tetragonal MgPd₄Zn₂Ge (P4/mmm) | r²SCAN (remark: metallic, and in good metals electrons carry most of the heat) | B/G ratio 4.69 | longitudinal elastic wave velocity (vl) 4.40 km/s | transverse sound velocity 1.79 km/s | mean sound speed 2.03 km/s | θD 247 K | minimum phonon thermal conductivity 0.74 W/m·K
monoclinic LaGaTe₂ (P2₁/m), v_Te, site 2e at 0.72 0.25 0.93, in the growth that favours it most | r2SCAN+rVV10 with HSE06 band edges | energy of formation for net charge +2 with the electron chemical potential at the VBM 0.91 eV | energy of formation for net charge +1 with the electron chemical potential at the VBM 1.60 eV | energy of formation for net charge 0 with the electron chemical potential at the VBM 2.33 eV | energy of formation for net charge -1 with the electron chemical potential at the VBM 3.30 eV | energy of formation for net charge -2 with the electron chemical potential at the VBM 4.28 eV | energy of formation for net charge -3 with the electron chemical potential at the VBM 5.43 eV
Pb2Ge(SeO3)4 (P21/c) | r²SCAN | average vibrational frequency of the lead atoms 75 cm^-1 | average vibrational frequency of the germanium atoms 267 cm^-1 | average vibrational frequency of the selenium atoms 253 cm^-1 | average vibrational frequency of the oxygen atoms 431 cm^-1
Sc2PtGa3 (P3m1) | r²SCAN | shear modulus μ 44.4 GPa | Young's modulus of elasticity 116 GPa | Poisson ratio 0.30 | ρ_calc 7.62 g/cm3 | bulk modulus (K) 90.7 GPa | A^U 0.87
orthorhombic BaHgGeSe₄ (Ama2) | r2SCAN+rVV10 | average volume per atom 30 Å3/atom [experimental value: volume = 29.65 Å³/atom (153 K, diffraction)]
theta-CuAl₂ (I4/mcm) | r²SCAN | Cu 3d PDOS per atom integrated over occupied states 9.7 | occupied Cu 3d band center relative to the Fermi level -4.31 eV | Al 3p PDOS per atom integrated over occupied states 2.2 | occupied Al 3p band center relative to the Fermi level -4.21 eV
Ge3Si (P3m1), -2% biaxial strain in the (0001) plane | Tersoff (force field) | average volume per atom 21 Å3/atom
tetragonal Ca₄LaS₅ (I4/mmm) | r²SCAN | ε″ (interband, 0.5 eV) 0.07 | ε″ (interband, 0.75 eV) 3.2 | ε″ (interband, 1 eV) 5.8 | ε″ (interband, 1.25 eV) 1.5 | ε″ (interband, 1.5 eV) 0.86 | ε″ (interband, 2 eV) 0.75
La2TiTaN5 (Cmc21) | HSE | theoretical energy band gap 1.0 eV
orthorhombic PtGeS (Pca2₁) | DD-RSH-CAM with spin-orbit coupling | theoretical energy band gap 1.2 eV
amorphous Si₂₃.₃Y₆.₇Al₅.₃O₆₄.₇ | a learned potential | volumetric mass density 2.832 g/cm3 | total atom concentration 70.196 atoms/nm³ | average coordination number of the cations 4.477
hexagonal CuS | r²SCAN | lowest plasma energy Ep over electric-field directions 1.42 eV | ratio of the second-largest to the largest principal plasma energy 1 | total solar absorptance of a smooth, flat surface 60 % | −Re(ε)/Im(ε) at a wavelength of 555 nm 0.00 | R(555 nm) 19 %